PET-OMat-S (machine-learned potential) predicts that tetragonal AuCs5Cl4 [I4/mmm, #139] (remark: without LO-TO splitting) has an ω_max(Γ) of 125 cm^-1.
HSE06 hybrid DFT gives tetragonal Pd5Rh [P4/mmm, #123] (ε_biax = -1% in the (100) plane) (remark: without LO-TO splitting) an ω_max(Γ) of 240 cm^-1.
MACE-MPA-0 (machine-learned potential) predicts that rhombohedral Pb3Mg2S5 [R-3m, #166] (remark: without LO-TO splitting) has an ω_max(Γ) of 328 cm^-1.
r2SCAN meta-GGA predicts that orthorhombic Lu2Mo3O12 (lutetium molybdate) [Pbcn, #60] (remark: without LO-TO splitting) has an ω_max(Γ) of 996 cm^-1.
In the lab, Sb2O3 (Pccn) shows a highest zone-centre phonon of 683 cm⁻¹ (by Raman scattering). r2SCAN meta-GGA gives orthorhombic antimony(III) oxide [Pccn, #56] (remark: without LO-TO splitting) an ω_max(Γ) of 715 cm^-1.
PET-OMat-S (machine-learned potential) predicts that tetragonal AlCoGe [P4/nmm, #129] (ε_biax = +2% in the (110) plane) (remark: without LO-TO splitting) has an ω_max(Γ) of 320 cm^-1.
DFT (PBEsol) gives chalcopyrite MgSiP2 [I-42d] (+2% uniaxial strain along [100]) (remark: without LO-TO splitting) an ω_max(Γ) of 481 cm^-1.
Experimentally, SiC (3C (zinc blende), F-43m) has a highest zone-centre phonon of 797.5 cm⁻¹ (292 K, FTIR reflectance). r2SCAN meta-GGA predicts that 27R-silicon carbide (remark: without LO-TO splitting) has an ω_max(Γ) of 963 cm^-1.